First-principles data

Co4MnSe8 [F-43m] (at 300 K) was studied in r2SCAN meta-GGA, where its median free path ℓ of the phonons that carry heat equals 86 nm, its median v_g of heat-carrying phonons equals 2.1 km s⁻¹ and its median phonon scattering time for heat-carrying modes equals 41 ps.

Within r2SCAN meta-GGA, monoclinic Ca2AlRhO6 [C2/m] is found to have a DOS at E_F of 0.32 per eV per atom.

Within r2SCAN meta-GGA, CsTlBe2F8 [C2/m] is found to have an average QTAIM charge of Cs of 0.95 e, an average QTAIM charge of Tl of 2.02 e, an average QTAIM charge of Be of 1.78 e and an average QTAIM charge of F of -0.82 e.

K3MoO3(PO4) [C2/m] was studied in HSE06 hybrid DFT, where its electronic contribution to the dielectric constant equals 2.63, its RI equals 1.62, its birefringence Δn equals 0.035, its below-gap reflectance equals 0.056 and its electronic polarizability volume equals 15.5 Å³ per formula unit.

Within G0W0+BSE, monoclinic HfAl2F8 [C2/m] is found to have an exciton binding energy (lowest direct state) of 1.528 eV, a first bright exciton energy E_X of 5.135 eV and an index of refraction n at a wavelength of 589 nm accounting for electron-hole attraction of 1.559.

In experiments on SrAl2O4 (P21), the volume is 13.71 Å³/atom (diffraction). Within r2SCAN meta-GGA, orthorhombic SrAl2O4 [Ama2] is found to have a cell volume per atom of 13.8 Å3/atom.

tetragonal Sc4Ir3Al16 [P4/mmm] was studied in r2SCAN meta-GGA, where its Sc 3d PDOS per atom integrated over occupied states equals 2.0, its Sc 3d-band center vs. E_F (occupied states) equals -2.05 eV, its Ir 5d PDOS per atom integrated over occupied states equals 8.3, its Ir 5d-band center vs. E_F (occupied states) equals -3.66 eV, its Al 3p PDOS per atom integrated over occupied states equals 2.2 and its Al 3p-band center vs. E_F (occupied states) equals -3.63 eV.

Within GGA-PBEsol, rhombohedral ordered Sn0.5Ge0.5Sc2S4 [R3m] (cell parameters taken from SnGeSc4Se8) is found to have a calculated E_g of 1.18 eV.